WO3 (P21/c) | experimental | formation enthalpy -842.9 kJ/mol
PrN (Fm-3m, powder, 298 K) | experimental | formation enthalpy -321.3 kJ/mol
HgS (P3221, at 298 K) | experimental | formation enthalpy -58 kJ/mol
In3Pd2 (P-3m1, powder, 320 K) | experimental | formation enthalpy -276.1 kJ/mol
ZrS2 (P-3m1, powder) | experimental | formation enthalpy -573 kJ/mol
OsAl (Pm-3m, powder) | experimental | formation enthalpy -77 kJ/mol
ZrAl2 (P63/mmc, 298.15 K) | experimental | formation enthalpy -147 kJ/mol
BaSi (Cmcm, by Knudsen effusion) | experimental | formation enthalpy -100 kJ/mol
NbC (Fm-3m) | experimental | formation enthalpy -141 kJ/mol
GdRh (Pm-3m, by direct synthesis calorimetry) | experimental | formation enthalpy -140 kJ/mol
HgS (F-43m, 298.15 K) | experimental | formation enthalpy -46.7 kJ/mol
CaNaPO4 (Pna21, powder, beta, orthorhombic low-temperature phase, 298.15 K) | experimental | formation enthalpy -2018 kJ/mol
Ca3N2 (Ia-3, by oxide melt drop solution calorimetry) | experimental | formation enthalpy -439 kJ/mol
C4H7O4N (P21) | experimental | formation enthalpy -970 kJ/mol
NaZnF3 (Pnma, powder, 298 K) | experimental | formation enthalpy -1341 kJ/mol
BaSeO4 (Pnma, powder, 298 K) | experimental | formation enthalpy -1168 kJ/mol
Ti5Si3 (P63/mcm) | experimental | formation enthalpy -624 kJ/mol
Mn3Al2(SiO4)3 (Ia-3d, polycrystal) | experimental | formation enthalpy -5695 kJ/mol
TaC (Fm-3m) | experimental | formation enthalpy -144.1 kJ/mol
NaAlH4 (I41/a) | experimental | formation enthalpy -116 kJ/mol
C9H6CrO3 (P21/m) | experimental | formation enthalpy -441.4 kJ/mol
HoClO (P4/nmm, powder) | experimental | formation enthalpy -996.3 kJ/mol
V2O5 (Pmmn, powder, 298 K) | experimental | formation enthalpy -1551 kJ/mol
UBe13 (Fm-3c, at 298 K, by solution calorimetry) | experimental | formation enthalpy -165 kJ/mol